DFT results

Calculations on Mg2CrF6 (#136) with r2SCAN+U and HSE06 (remark: has imaginary modes) yield an electronic permittivity of 2.08, a refractive index of 1.44, a birefringence of 0.014, a reflectance below the gap of 0.033, an electronic polarisability of 6.50 Å³ per formula unit and a highest polar longitudinal frequency of 609 cm-1.
With r2SCAN, we obtain for Bi3Al5O12 (#230) an electronic permittivity of 4.54, an ionic permittivity of 30.6, a refractive index of 2.13, a birefringence of 0.000, a reflectance below the gap of 0.130 and an electronic polarisability of 29.8 Å³ per formula unit.
Calculations on hexagonal trisodium antimonide (#194) with r2SCAN and r2SCAN+rVV10 yield an electronic permittivity of 7.10, an ionic permittivity of 5.23, a refractive index of 2.66, a birefringence of 0.027, a reflectance below the gap of 0.206 and an electronic polarisability of 18.4 Å³ per formula unit.
With HSE06, we obtain for zinc orthosilicate-V an electronic permittivity of 3.46, a refractive index of 1.86, a birefringence of 0.021, a reflectance below the gap of 0.090 and an electronic polarisability of 7.44 Å³ per formula unit. In the lab, it shows a refractive index of 1.77 (beta (modified spinel), at 589 nm, greatest principal value). In the lab, Zn2SiO4 (willemite, R-3) shows a size of the birefringence of 0.03 (at 589 nm).
With r2SCAN, we obtain for Sc2VO4(AsO4) (#119) an electronic permittivity of 4.24, an ionic permittivity of 10.6, a refractive index of 2.06, a birefringence of 0.183, a reflectance below the gap of 0.120 and an electronic polarisability of 17.3 Å³ per formula unit.
Calculations on CaZnOSe (#186) with HSE06 yield an electronic permittivity of 4.68, a refractive index of 2.16, a birefringence of 0.187, a reflectance below the gap of 0.135 and an electronic polarisability of 9.84 Å³ per formula unit.
With HSE06, we obtain for NaYMgWO6 (#4) an electronic permittivity of 3.76, a refractive index of 1.94, a birefringence of 0.055, a reflectance below the gap of 0.102 and an electronic polarisability of 13.0 Å³ per formula unit.
Calculations on potassium diuranate (#14) with HSE06 yield an electronic permittivity of 3.40, a refractive index of 1.84, a birefringence of 0.188, a reflectance below the gap of 0.088 and an electronic polarisability of 19.5 Å³ per formula unit.
Calculations on SrWF5 (#15) with HSE06 yield an electronic permittivity of 2.16, a refractive index of 1.47, a birefringence of 0.020, a reflectance below the gap of 0.036 and an electronic polarisability of 8.22 Å³ per formula unit.
With r2SCAN+U+rVV10 and HSE06, we obtain for FeCl2·2H2O (C2/m) (remark: has imaginary modes) an electronic permittivity of 2.80, an ionic permittivity of 4.60, a refractive index of 1.67, a birefringence of 0.106, a reflectance below the gap of 0.063 and an electronic polarisability of 9.75 Å³ per formula unit. Measurements on it find a refractive index of 1.6435 (at 589 nm, middle principal value).
With r2SCAN, we obtain for Ca3TaN3 (Cmcm) an electronic permittivity of 8.70, an ionic permittivity of 9.42, a refractive index of 2.95, a birefringence of 1.533, a reflectance below the gap of 0.244 and an electronic polarisability of 20.5 Å³ per formula unit.
Calculations on Ca2Ag3RuO6 (C2/m) with r2SCAN and HSE06 yield an electronic permittivity of 5.41, an ionic permittivity of 4.69, a refractive index of 2.33, a birefringence of 0.174, a reflectance below the gap of 0.159 and an electronic polarisability of 25.4 Å³ per formula unit.
Calculations on CoAuS2 (#166) with r2SCAN yield an electronic permittivity of 13.6, an ionic permittivity of 0.14, a refractive index of 3.69, a birefringence of 0.053, a reflectance below the gap of 0.329 and an electronic polarisability of 13.0 Å³ per formula unit.
With r2SCAN, we obtain for K2Hf2O5 (#52) an electronic permittivity of 3.45, an ionic permittivity of 13.3, a refractive index of 1.86, a birefringence of 0.092, a reflectance below the gap of 0.090 and an electronic polarisability of 14.5 Å³ per formula unit.
With HSE06, we obtain for MgSc2Te4 (#227) an electronic permittivity of 7.60, a refractive index of 2.76, a birefringence of 0.000, a reflectance below the gap of 0.219 and an electronic polarisability of 35.9 Å³ per formula unit.
With HSE06, we obtain for La3PtGa5O14 (P321) an electronic permittivity of 3.85, a refractive index of 1.96, a birefringence of 0.047, a reflectance below the gap of 0.106 and an electronic polarisability of 35.4 Å³ per formula unit.
Calculations on Ba5Te4Se (Immm) with HSE06 yield an electronic permittivity of 5.15, a refractive index of 2.27, a birefringence of 0.003, a reflectance below the gap of 0.151 and an electronic polarisability of 57.8 Å³ per formula unit.
Calculations on SrNb2O6 (P21/c) with r2SCANh yield an electronic permittivity of 4.46, a lowest optical vibration at Γ of 83 cm⁻¹ and a highest vibration at Γ, with the longitudinal shift of 908 cm⁻¹.
With r2SCAN, we obtain for K2PdH4 (#139) an electronic permittivity of 2.74, an ionic permittivity of 2.77, a refractive index of 1.66, a birefringence of 0.055, a reflectance below the gap of 0.061 and an electronic polarisability of 11.4 Å³ per formula unit.
Calculations on Ba5Ru3O12 (#62) with HSE06 yield an electronic permittivity of 4.51, a refractive index of 2.12, a birefringence of 0.232, a reflectance below the gap of 0.129 and an electronic polarisability of 40.9 Å³ per formula unit.
Calculations on Sn2O(C4O4)·H2O (C2/m) with HSE06 yield an electronic permittivity of 4.04, a refractive index of 2.01, a birefringence of 0.318, a reflectance below the gap of 0.113 and an electronic polarisability of 20.6 Å³ per formula unit.
With r2SCAN, we obtain for GaAl2N3 (#8) an electronic permittivity of 4.56, an ionic permittivity of 4.12, a refractive index of 2.14, a birefringence of 0.039, a reflectance below the gap of 0.131 and an electronic polarisability of 8.35 Å³ per formula unit. Experiment gives GaAl2N3 (alloy, P63mc) a refractive index of 2.174 (film, in the basal plane, prism coupling at 632.8 nm).
Calculations on CrIrF6 (#148) with HSE06 yield an electronic permittivity of 3.02, a refractive index of 1.74, a birefringence of 0.045, a reflectance below the gap of 0.072 and an electronic polarisability of 9.07 Å³ per formula unit.
Calculations on ErCrO4 (#98) with HSE06 yield an electronic permittivity of 4.11, a refractive index of 2.03, a birefringence of 0.221, a reflectance below the gap of 0.115 and an electronic polarisability of 9.34 Å³ per formula unit.
With HSE06, we obtain for SrZn2F6 (P-31m) an electronic permittivity of 2.11, a refractive index of 1.45, a birefringence of 0.020, a reflectance below the gap of 0.034 and an electronic polarisability of 8.18 Å³ per formula unit.
With r2SCAN and r2SCAN+rVV10, we obtain for Ba3SiS5 (Pnma) an electronic permittivity of 4.79, an ionic permittivity of 7.56, a refractive index of 2.19, a birefringence of 0.026, a reflectance below the gap of 0.139 and an electronic polarisability of 32.2 Å³ per formula unit.
Calculations on SrGaO(BO3) (#56) with HSE06 yield an electronic permittivity of 2.64, a refractive index of 1.62, a birefringence of 0.073, a reflectance below the gap of 0.057 and an electronic polarisability of 8.39 Å³ per formula unit.
With HSE06, we obtain for potassium calcium fluorocarbonate (#187) an electronic permittivity of 2.27, a refractive index of 1.51, a birefringence of 0.111, a reflectance below the gap of 0.041 and an electronic polarisability of 7.06 Å³ per formula unit.
With HSE06, we obtain for ZnSnF4 (P-1) an electronic permittivity of 3.02, a refractive index of 1.74, a birefringence of 0.095, a reflectance below the gap of 0.073 and an electronic polarisability of 7.85 Å³ per formula unit.
Calculations on Mn3PS8 (#166) with HSE06 yield an electronic permittivity of 15.2, a refractive index of 3.90, a birefringence of 1.887, a reflectance below the gap of 0.350 and an electronic polarisability of 43.4 Å³ per formula unit.
Calculations on rhombohedral CoZrF6 (R-3) with HSE06 yield an electronic permittivity of 2.15, a refractive index of 1.47, a birefringence of 0.005, a reflectance below the gap of 0.036 and an electronic polarisability of 8.01 Å³ per formula unit.
Calculations on LiFePO4 (Pnma) with PBE0 yield an electronic permittivity of 2.90.